Simulation summary

| formula | space group | case | functional | remark | result | observed |
|---|---|---|---|---|---|---|
| AuCuO | P21/m | +1% biaxial strain in the (100) plane | HSEsol | - | computed bandgap energy 1.46 eV | - |
| tetragonal MgZrN2 | I4_1/amd, no. 141 | - | rev-vdW-DF2 | - | ΔE_f -1.55 eV/atom | - |
| tetragonal ZnBeTe2 | P-4m2, no. 115 | p-type carriers | HSE06 with spin–orbit coupling | - | thermopower at 300 K for a doping level of 1e+18 cm⁻³ 376 μV/K; thermopower at 300 K for a doping level of 1e+19 cm⁻³ 205 μV/K; thermopower at 300 K for a doping level of 1e+20 cm⁻³ 97 μV/K; thermopower at 300 K for a doping level of 1e+21 cm⁻³ 28 μV/K | - |
| orthorhombic Cu2ZnGeSe2S2 | Fmm2, no. 42 | - | r2SCAN with spin–orbit coupling | The undoped crystal's own electrons and holes change the coefficient by 10 μV/K or more up to 10¹⁸ per cm³ at 600 K and up to 10¹⁹ at 900 K, and the second set's often at heavier doping and lower temperature too. Those values, of which some even have their sign reversed, hang on the gap, and on giving electrons and holes the same relaxation time. r2SCAN usually makes a gap too narrow. HSE06 gives these bands a gap of 1.13 eV | Seebeck coefficient along c at zero doping and T = 300 K -485 μV/K; Seebeck coefficient along c at zero doping and T = 600 K -242 μV/K; Seebeck coefficient along c at zero doping and T = 900 K -145 μV/K | - |
| tetragonal CuGa3P2S2 | P-4m2, no. 115 | - | r2SCAN | - | minimum optical phonon frequency ω_min at the Γ point (imaginary modes negative) 75.10 cm⁻¹ | - |
| monoclinic Y6In2GaP3 | C2/m, no. 12 | - | HSE06 | - | K_0 65 GPa | - |
| monoclinic CuCrZrS4 | P2/m, no. 10 | - | r2SCAN | - | magnitude of e²qQ/h at the Cr site 4.76 MHz; max. NQR freq. (Cr) 2.63 MHz; V_zz(Zr) -2.64 ×10²¹ V/m²; asymmetry parameter η of the Zr EFG tensor 0.07; magnitude of e²qQ/h at the Zr site 11.2 MHz; max. NQR freq. (Zr) 3.36 MHz | - |
| orthorhombic VMo3B4 | Cmc2_1, no. 36 | Cmc21 chemical order, 40% hetero-pairs | optB88-vdW | doubtful: it includes the strain energy of another functional's geometry | energy per atom referenced to the Pm atomic arrangement 3.283 meV atom⁻¹ | - |
| monoclinic Ba(C2H2O4)(C2O4)·2H2O | C2/c, no. 15 | - | r2SCAN+rVV10 | - | DOS effective mass m_d* of the conduction band 16 mₑ; conduction band effective density of states N_c at 300 K 1.6e+21 per cm³; energy separation between the two lowest conduction bands 0.00 eV; effective mass (holes) 16 mₑ; hole DOS effective mass 15 mₑ; effective density of states in the valence band at 300 K 1.5e+21 per cm³ | - |
| monoclinic Cu3Be2O5 | C2, no. 5 | - | r2SCAN+U | not an altermagnet | current spin polarization P (maximized over direction) 0.00 %; maximal altermagnetic spin-splitting energy 0.00 eV; avg. altermagnetic splitting ΔE_avg 0.000 eV | - |
| tetragonal Ti2VAuC | P4/mmm, no. 123 | - | r2SCAN | - | magnitude of e²qQ/h at the V site 14.1 MHz; max. NQR freq. (V) 3.01 MHz; V_zz(C) -0.63 ×10²¹ V/m²; asymmetry parameter η of the C EFG tensor 0.11 | - |
| monoclinic C6H8ClNO | P2_1/c, no. 14 | - | r2SCAN+rVV10 | - | magnitude of e²qQ/h at the N site 1.00 MHz; max. NQR freq. (N) 0.875 MHz; V_zz(Cl) -3.82 ×10²¹ V/m²; asymmetry parameter η of the Cl EFG tensor 0.48; magnitude of e²qQ/h at the Cl site 7.54 MHz; max. NQR freq. (Cl) 3.91 MHz | - |
| Ba2BiTaO6 | R-3 | at 20 GPa | r2SCAN | - | computed direct band gap 2.487 eV | Ba2BiTaO6 (R-3): band gap 3.2 eV (film, 40 nm, optical absorption) |
| monoclinic SrLaFeSnO6 | Pc, no. 7 | - | r2SCAN | not the ground state | max. atomic spin moment m_s 4.056 Bohr magnetons | - |
| amorphous Pb50Ba40Te10 oxide | - | - | r2SCAN | a learned potential made the glass | static dielectric constant 15.0 | - |
| monoclinic Cd2Mg3ZnS6 | Cm, no. 8 | - | r2SCAN | - | orientationally averaged effective hole mass (harmonic average) 0.622 mₑ; highest phonon frequency at q = 0 for the cell used in the calculation 377.8 cm⁻¹ | - |